Ta6CuSn (Pm-3, No. 200) was studied in DFT-PBEsol, where its V/N equals 17.3 Å^3/atom.

β-Mg2P2O7 was studied in SCAN+rVV10, where its V/N equals 10.4 Å^3/atom. In experiments on Mg2P2O7 (C2/m), the volume is 10.69 Å³/atom (diffraction).

Within DFT-r2SCAN, V2MoO8 (Cmm2, No. 35) (-1.5% uniaxial strain along [010]) is found to have a V/N of 13.2 Å^3/atom. In the lab, unstrained V2MoO8 (Cmm2) shows a volume of 13.18 Å³/atom (diffraction).

Hf3Se4Te2 (C2/m, No. 12) was studied in optPBE-vdW, where its V/N equals 28.5 Å^3/atom.

ScInCdSe3 (Cmcm) was studied in AM05, where its V/N equals 25.2 Å^3/atom.

Within DFT-r2SCAN, hcp Co (P6_3/mmc, No. 194) is found to have a V/N of 10.6 Å^3/atom. Experiment gives Co (P63/mmc) a volume of 11.08 Å³/atom (diffraction).

Within DFT-r2SCAN, Fe3Ge (Fm-3m) (spins ferromagnetic) (remark: doubtful) is found to have a V/N of 11.9 Å^3/atom. As measured, Fe3Ge (P63/mmc) has a volume of 12.21 Å³/atom (diffraction).

Within r2SCAN+rVV10, BaIn3NbMo11S12 (Pm) is found to have a V/N of 20.3 Å^3/atom.

Ba2BiO4 (C2) was studied in DFT-r2SCAN, where its V/N equals 18.5 Å^3/atom.

HfW3C4 (C2/m, No. 12) was studied in MACE-MPA-0 (machine-learned potential), where its V/N equals 10.9 Å^3/atom.

TiSeTe (P-3m1) was studied in BEEF-vdW, where its V/N equals 25.7 Å^3/atom.

Within DFT (LDA), Al3BSb3As (Amm2, No. 38) is found to have a V/N of 24.0 Å^3/atom.

Within r2SCAN+rVV10, Sc4GeBr6 (Pbam, No. 55) is found to have a V/N of 28.6 Å^3/atom.

A random alloy of Co1.5Rh0.5MnSn (Fm-3m) was studied in DFT-r2SCAN, where its V/N equals 13.8 Å^3/atom.

Within DFT-r2SCAN, YCuS2 (P2_12_12_1, No. 19) is found to have a V/N of 20.0 Å^3/atom. Experiment gives YCuS2 (Pnma) a volume of 21.06 Å³/atom (diffraction).

TaPtS4 (P2/m) was studied in optB88-vdW, where its V/N equals 20.0 Å^3/atom.

HfTiO4 (P-1, No. 2) was studied in DFT-r2SCAN, where its V/N equals 10.8 Å^3/atom.

Within r2SCAN+U, Cu2GaAlO2(AsO4)2 (P21) is found to have a V/N of 13.2 Å^3/atom.

Sr3Ni2Al7 (R-3m, No. 166) was studied in DFT-r2SCAN, where its V/N equals 20.3 Å^3/atom.

Within DFT-r2SCAN, CoIn8 (P-62m, No. 189) is found to have a V/N of 23.5 Å^3/atom.

Within CHGNet 0.3.0+D3(BJ) (machine-learned potential), gamma-CsPbI3 (-2.4% uniaxial strain along [100]) is found to have a V/N of 44.0 Å^3/atom. In the lab, unstrained CsPbI3 (Pnma) shows a volume of 47.46 Å³/atom (295 K, diffraction).

Within r2SCAN+U+rVV10, Rb2LiTiBr6 (C2/m, No. 12) is found to have a V/N of 29.7 Å^3/atom.

LaPuO2Br2 (P4mm) was studied in r2SCAN+rVV10, where its V/N equals 20.7 Å^3/atom.

GaAl2As2Sb (I-4m2) was studied in DFT-PBEsol, where its V/N equals 24.9 Å^3/atom.